crystal	symmetry	system	functional	remark	result	experiment
monoclinic Ni3Sn4(001)/cubic BAs(110) interface	-	-	r2SCAN+rVV10 with HSE06 band edges	this method failed a lab check: a barrier's change between two metals on one substrate	electron injection barrier 1.36 eV; hole injection barrier 0.39 eV	-
BaZnO2	P3_121	-	DFT (r2SCAN)	-	atomic volume 17 Å^3/atom	volume 17.00 Å³/atom (diffraction)
AsSe2	C2	at 300 K	r2SCAN+rVV10	-	median phonon mean free path for heat conduction 10 nm; median phonon group velocity (heat-carrying modes) 1.4 km/s; median phonon lifetime (heat-carrying modes) 6.8 ps	-
RbCu2VS4	Ama2	S vacancy, site 4b at 0.25 0.3 0.51	DD-RSH-CAM	further charges may be stable	donor level (+1/0) above Ev 1.51 eV; donor level (+1/0) below Ec 1.56 eV	-
As2P	C2/m	hole carriers	r2SCAN with spin–orbit coupling	The undoped crystal's own electrons and holes change the coefficient by 10 μV/K or more up to 10¹⁸ per cm³ at 900 K, and the second set's often at heavier doping and lower temperature too. Those values hang on the gap, and on giving electrons and holes the same relaxation time. r2SCAN usually makes a gap too narrow. HSE06 gives these bands a gap of 1.47 eV	maximum S²σ/τ at 300 K 13 ×10¹⁰ W/(m K² s); maximum S²σ/τ at 600 K 31 ×10¹⁰ W/(m K² s); maximum S²σ/τ at 900 K 47 ×10¹⁰ W/(m K² s)	-
Cu2Ti2O5	P-1	-	DFT (r2SCAN)	-	theoretical smallest direct gap 1.23 eV	-
Ba2BiGa11O20 (31-1)	Cm	-	DFT (r2SCAN)	may be polar	specific surface energy 1.3 J m⁻²	-
YbMn2Ge2	I4/mmm	-	optB86b-vdW	4f moments left out	magnetic moment per atom 0.8 μB/atom	-